First-principles data

monoclinic Ta<sub>2</sub>Ir<sub>3</sub>Co<sub>3</sub> (Pm, #6), in the unit cell of Mo<sub>2</sub>Ir<sub>3</sub>Co<sub>3</sub> by MVS => calculated electronic band gap 0.00 eV
YMn2C2 (I4/mmm), antiferromagnetic order between adjacent (100) planes by PBEsol => calculated electronic band gap 0.00 eV
monoclinic HfZrV<sub>2</sub>C<sub>3</sub>N (P2/m, #10) by HSE06 => calculated electronic band gap 0.00 eV
RbCoNpN3 (P-1) by HSE06 => calculated electronic band gap 0.99 eV
orthorhombic Pd<sub>3</sub>Zn<sub>2</sub>Si (Cmmm, #65) by HSE06 => calculated electronic band gap 0.00 eV
NbXeF7 (P21/c) by DD-RSH-CAM with spin-orbit coupling => calculated electronic band gap 7.85 eV
Zn3V2O8 (P-1), at 15 GPa by LDA => calculated electronic band gap 1.92 eV [experiment: Zn3V2O8 (Cmce) at ambient pressure: band gap = 2.96 eV (powder, UV-vis absorption edge with integrating sphere)]
monoclinic MnFeO<sub>4</sub> (P2/c, #13) by HSE06 => calculated electronic band gap 0.00 eV
orthorhombic Sr<sub>4</sub>Pd<sub>3</sub>In (Pmm2, #25) by r2SCAN => calculated electronic band gap 0.00 eV
MgCoSn2 (Cmcm), on the lattice of MgIrSn2 by PBEsol => calculated electronic band gap 0.00 eV
monoclinic Au<sub>3</sub>Ag<sub>2</sub>Zn<sub>2</sub> (C2/m, #12), (001) surface plane, 6.3 Å slab by HSE06 => calculated electronic band gap 0.00 eV
monoclinic ScSb<sub>5</sub>Se<sub>6</sub>Te<sub>3</sub> (Cm, #8), 2D sheet, 2L by HSE06+D3 => calculated electronic band gap 0.51 eV
stannite Cu2CdSiTe4 (I-42m), -4.5% biaxial strain in the (100) plane, other dimensions held by HLE16 => calculated electronic band gap 1.23 eV
rhombohedral Cs<sub>2</sub>RbAu<sub>3</sub>Sb<sub>2</sub> (R-3m, #166) by HSE06 => calculated electronic band gap 1.71 eV
tetragonal Pt<sub>6</sub>AuSn (P4/mmm, #123) by r2SCAN => calculated electronic band gap 0.00 eV
orthorhombic AgTaO<sub>3</sub> by HSE06 => calculated electronic band gap 3.36 eV
rhombohedral HfSnPtSe<sub>6</sub> (R3, #146), external pressure of 4.5 GPa by HSE12s => calculated electronic band gap 0.74 eV
KAgCrBr6 (P312) by r2SCAN+U+rVV10 => calculated electronic band gap 0.00 eV
orthorhombic ordered Mg<sub>0.25</sub>Cd<sub>0.75</sub>Te (Amm2, #38) by HSE06 => calculated electronic band gap 1.85 eV
orthorhombic C<sub>3</sub>H<sub>9</sub>N<sub>3</sub>O<sub>2</sub> (P2<sub>1</sub>2<sub>1</sub>2<sub>1</sub>, #19) by r2SCAN+rVV10 => calculated electronic band gap 5.20 eV
tetragonal YSc<sub>2</sub>Pd<sub>3</sub> (P4/mmm, #123) by HSE06 => calculated electronic band gap 0.00 eV
trigonal HgGa<sub>2</sub>Si<sub>6</sub>S<sub>2</sub> (P-3m1, #164) by r2SCAN+rVV10 => calculated electronic band gap 0.89 eV
orthorhombic Fe<sub>3</sub>Rh<sub>4</sub>Zn (Pmmm, #47) by r2SCAN => calculated electronic band gap 0.00 eV
monoclinic PbZrP<sub>2</sub>O<sub>8</sub> (C2/m, #12) by HSE06 => calculated electronic band gap 5.84 eV
monoclinic BiSbSe<sub>3</sub> (Cm, #8) by r2SCAN => calculated electronic band gap 0.74 eV
tetragonal NaAlO<sub>2</sub> (I-42d, #122) by r2SCAN+rVV10 => calculated electronic band gap 4.86 eV
LaY3Ag4Te8 (P1) by PBEsol => calculated electronic band gap 0.56 eV
Sc3BO6 (Cmc21) by HSE06 => calculated electronic band gap 5.63 eV
triclinic C<sub>18</sub>H<sub>16</sub>IS<sub>8</sub> (P-1, #2) by r2SCAN+rVV10 => calculated electronic band gap 0.00 eV
BiAl(BO3)2 (R-3, No. 148) by HSE06 => calculated electronic band gap 5.59 eV
trigonal Ba<sub>2</sub>FeIrO<sub>6</sub> (P-3m1, #164) by HSE06 => calculated electronic band gap 0.00 eV
orthorhombic BaAl<sub>2</sub>Se<sub>2</sub>S<sub>2</sub> (Cccm, #66) by HSE06 => calculated electronic band gap 4.33 eV